Calculated properties

At the PBE level, B11 TiCu shows a volume of 14.5 Å³ per atom. Experimentally, TiCu (P4/nmm) has a volume of 14.22 Å³/atom (diffraction).
According to SevenNet-0 (machine-learned potential), Zn substituting for Ni (next to 8 Fe and 4 Pt) in Fe4CoPtNi2 (space group P4/mmm) (1 in 8) has a substitution energy of -0.26 eV.
According to r²SCAN+rVV10, ordered TlI1.5Br0.5 (space group P21/m) has a static dielectric constant of 28.6.
At the PBE0@PBE level, Ba2SrZr2SnO9 (space group P3m1) ((0001)-plane biaxial strain: +2%, cell clamped out of plane) shows a theoretical smallest direct gap of 6.503 eV.
At the HSE06@PBE level, InGaS2 (space group P-3m1) (-1.5% biaxial strain in the (0001) plane) shows a theoretical smallest direct gap of 2.126 eV.
According to PBE0, β-mercuric sulfide has a theoretical smallest direct gap of 0.685 eV. In experiments on HgS (F-43m), the optical gap is 0.54 eV (film, absorption edge from transmission and reflection).
At the G0W0 with the Bethe-Salpeter equation (from r²SCAN) level, CdSnSBr2 (space group Cmcm) shows a theoretical optical gap by G0W0 and the Bethe-Salpeter equation of 3.22 eV, an energy of the lowest direct exciton by G0W0 and the Bethe-Salpeter equation of 3.31 eV and a theoretical binding energy of the exciton that the optical gap counts of 0.27 eV. In the lab, CdSnSBr2 (orthorhombic) shows a band gap of 2.72 eV.
According to r²SCAN+rVV10, Cs3KZnSe3 (space group P31c) has a density of 4.11 g/cm³, an energy above competing phases of 50 meV/atom and a cohesive energy of 2.87 eV/atom.
At the a learned potential, at 300 K with vibrations, on a structure that the potential relaxed and DFT didn't level, Na2Mg3C6Cl8 (space group P-3m1) shows a volume at 300 K with vibrations by a learned potential of 19.05 Å³ per atom.
At the Stillinger-Weber (force field) level, ordered Cd0.5Hg0.5S (space group P-4m2) (applied [110]–[001] shear of +2.25%) shows an energy relative to the unstrained cell of 1.480 meV/atom and a shear stress of 0.830 GPa.
At the r2SCAN level, Li2NiBr4 (space group Cmmm) shows a density of 4.13 g/cm³, an energy above competing phases of 12 meV/atom and a cohesive energy of 3.16 eV/atom.
At the HSE06@PBE level, w-BN (space group P63mc) (+1.6% biaxial strain in the (11-20) plane) shows a theoretical smallest direct gap of 9.728 eV. Measurements on BN (hexagonal (layered), P63/mmc) find a smallest direct gap of 6.42 eV (film, 300 K, photocurrent excitation spectroscopy).